## rhombohedral Ag3AsO4 (R3c, No. 161)
optPBE-vdW results
remark: doubtful: the gap is so narrow that the bands may be crossed or inverted
calculated minimum direct band gap: 0.249 eV
measured: Ag3AsO4 (P-43n): optical gap = 1.55 eV (from a Tauc plot for direct transitions, at an unstated temperature, by diffuse reflectance, on a powder)